DFT results

[r2SCAN+rVV10] Au (111) [Fm-3m] deposited on GdAlO3 (110) [Pnma], coincidence cell 2 (remark: this method failed a lab check: work of separation): interfacial work of separation = 0.832 J/m^2
[r2SCAN+U] ferric phosphate (FePO4) in Cmcm, (111) surface, terminated by a half-occupied layer of Fe, with O beneath, from the bulk band edges: surface electron affinity = 6.37 eV
[r2SCAN] Ta3Nb3Pt2 in R32: bulk modulus B0 = 227 GPa
[HSE06] Nb3Au2 in I4/mmm, (001)-plane biaxial strain: +2.4%: volume = 18.0 Å³ per atom; vs experiment: unstrained Nb3Au2 (I4/mmm): volume = 17.34 Å³/atom (diffraction)
[r2SCAN+rVV10] TlPrTe2 in R-3m (remark: 4f levels left out): dE_g/dP = -157 meV/GPa, calculated volumetric deformation potential of the energy gap = 5.29 eV, calculated direct-gap volume deformation potential aV = 3.47 eV, bulk modulus under hydrostatic loading = 33.6 GPa
[r2SCAN+U shifted to the HSE06 gap] Ca2CrRuO6 in C2/m: refractive index n along [010] at λ = 589 nm = 3.25, refractive index (589 nm, 17° from c) = 3.27, refractive index n at 19° from [100] (λ = 589 nm) = 3.36
[r2SCAN] Mg3PtAl3Sn2 in P-62m: number of 5p electrons per tin atom in filled states = 3.6, centre of gravity of the occupied Sn 5p states with respect to the Fermi energy = -2.89 eV
[r2SCAN] La2ZrAg in P4/mmm: small-sphere absorption in water over the 400–700 nm range = 17 μm²/μm³, small-sphere absorption in water over the 700–1350 nm range = 3.7 μm²/μm³